UBN (Cmcm): calculated and measured properties

### Density
| source | value | notes |
|---|---|---|
| GGA-PBE | 12.56 g/cm³ | calculated |
| r²SCAN | 12.22 g/cm³ | calculated |
| measured | 12.39 g/cm³ | orthorhombic, X-ray density from lattice parameters, X-ray diffraction |

### Volume
| source | value | notes |
|---|---|---|
| GGA-PBEsol | 11.12 Å³/atom | calculated |
| GGA-PBE | 11.58 Å³/atom | calculated |
| PET-MAD-S 1.6 (machine-learned potential) | 11.81 Å³/atom | calculated |
| r²SCAN | 11.91 Å³/atom | calculated |
| measured | 11.75 Å³/atom | diffraction |